DFT results

ZnFeO₂ in Fdd2, orthorhombic, start: HSE06 / spin-polarised G₀W₀@HSE06 (with PBE+U's spin-orbit coupling added) / HSE06+G0W0 band gap with spin-orbit coupling: 1.27 eV / exchange splitting of the conduction band minimum from G0W0 on top of HSE06 including spin-orbit coupling: 0.00 eV / E(lowest empty d) − E_CBM (G₀W₀/HSE06 + SOC): 2.99 eV
LiAuSe in Cmme / r2SCAN+rVV10 / V/N: 21.2 Å³/atom
CsKAu₃As₂ in P3̄m1, trigonal / r2SCAN+rVV10 / heat of formation: -0.41 eV atom⁻¹
Rb₆CdBr₈F₃₂ in P422, tetragonal / HSE06 / computed smallest direct band-gap energy Eg,dir: 4.73 eV
Ti₂O₃ in C2/m, monoclinic / PBEsol / V/N: 10.3 Å³/atom; vs measured: Ti2O3 (R-3c): volume 10.53 Å³/atom (diffraction)
MgSc in Pm-3m, on the lattice of MgLa / PBEsol / average nearest-neighbour interatomic distance: 3.383 Å / average distance from the Sc site to its 8 nearest neighbors: 3.383 Å
(112̄0)-oriented ordered Cd₀.₅Zn₀.₅S surface in P3m1, trigonal, t_film = 7.9 Å / PET-OMat-S (machine-learned potential) / surface formation energy: 0.29 J/m2
gamma-InSe in R3m / rev-vdW-DF2 / computed smallest direct band-gap energy Eg,dir: 0.16 eV; vs measured: smallest direct gap 1.35 eV (rhombohedral)